Computed values

- SrRuO3 [Pnma]: r²SCAN Drude plasma frequency 2.93 eV, root mean square (RMS) electron velocity on the Fermi surface 4.19 ×10⁵ m/s, bulk resistivity × electron mean free path 24.8 ×10⁻¹⁶ Ω m², minimum plasma frequency 2.85 eV, Drude plasma energy (maximum over directions) 3.04 eV, ρ × λ (best axis) 23.8 ×10⁻¹⁶ Ω m²; vs experiment: SrRuO3 (Pnma): plasma energy 3.41 eV (film, Drude-Lorentz fit to ellipsometry)
- intermetallic SrCo$_{2}$Zn$_{3}$ [P6/mmm]: r²SCAN Drude plasma frequency 3.18 eV, root mean square (RMS) electron velocity on the Fermi surface 4.45 ×10⁵ m/s, bulk resistivity × electron mean free path 25.0 ×10⁻¹⁶ Ω m², minimum plasma frequency 1.91 eV, Drude plasma energy (maximum over directions) 4.80 eV, ρ × λ (best axis) 11.6 ×10⁻¹⁶ Ω m²
- intermetallic Sc$_{4}$Pd$_{3}$Au [R$\bar{3}$m]: r²SCAN Drude plasma frequency 5.63 eV, root mean square (RMS) electron velocity on the Fermi surface 6.09 ×10⁵ m/s, bulk resistivity × electron mean free path 9.82 ×10⁻¹⁶ Ω m², minimum plasma frequency 5.46 eV, Drude plasma energy (maximum over directions) 5.71 eV, ρ × λ (best axis) 9.60 ×10⁻¹⁶ Ω m²
- intermetallic CoRh$_{2}$Pt [P4/mmm]: r²SCAN Drude plasma frequency 6.86 eV, root mean square (RMS) electron velocity on the Fermi surface 5.48 ×10⁵ m/s, bulk resistivity × electron mean free path 6.28 ×10⁻¹⁶ Ω m², minimum plasma frequency 6.55 eV, Drude plasma energy (maximum over directions) 7.44 eV, ρ × λ (best axis) 5.37 ×10⁻¹⁶ Ω m²
- europium cadmium arsenide Eu$_{2}$Cd$_{2}$As$_{3}$ [C2/m]: r2SCAN+rVV10 Drude plasma frequency 0.87 eV, root mean square (RMS) electron velocity on the Fermi surface 2.40 ×10⁵ m/s, bulk resistivity × electron mean free path 167 ×10⁻¹⁶ Ω m², minimum plasma frequency 0.55 eV, Drude plasma energy (maximum over directions) 1.00 eV, ρ × λ (best axis) 123 ×10⁻¹⁶ Ω m²
- hafnium molybdenum ruthenium boride Hf$_{2}$MoRu$_{5}$B$_{2}$ [P4/mbm]: r²SCAN Drude plasma frequency 2.32 eV, root mean square (RMS) electron velocity on the Fermi surface 3.65 ×10⁵ m/s, bulk resistivity × electron mean free path 37.7 ×10⁻¹⁶ Ω m², minimum plasma frequency 2.08 eV, Drude plasma energy (maximum over directions) 2.74 eV, ρ × λ (best axis) 26.4 ×10⁻¹⁶ Ω m²
- platinum telluride PtTe [P4$_{2}$/mmc]: r2SCAN+rVV10 Drude plasma frequency 0.97 eV, root mean square (RMS) electron velocity on the Fermi surface 3.07 ×10⁵ m/s, bulk resistivity × electron mean free path 172 ×10⁻¹⁶ Ω m², minimum plasma frequency 0.80 eV, Drude plasma energy (maximum over directions) 1.23 eV, ρ × λ (best axis) 107 ×10⁻¹⁶ Ω m²
- palladium hydride PdH [Fm$\bar{3}$m]: r²SCAN Drude plasma frequency 6.76 eV, root mean square (RMS) electron velocity on the Fermi surface 8.19 ×10⁵ m/s, bulk resistivity × electron mean free path 8.96 ×10⁻¹⁶ Ω m²